Calculated properties

tetragonal CrPt$_3$ (space group I4/mmm, #139), spins ferromagnetic; DFT (r2SCAN); density of states within about 0.4 eV of the Fermi energy 1.089 states/eV per atom; spin polarization near the Fermi level 44.80 %; largest local spin magnetic moment μ$_{spin}$ 3.065 μ_B; vs measured: CrPt3 (Pm-3m): ordered moment 2.88 μB (for Cr, polarized neutron diffraction)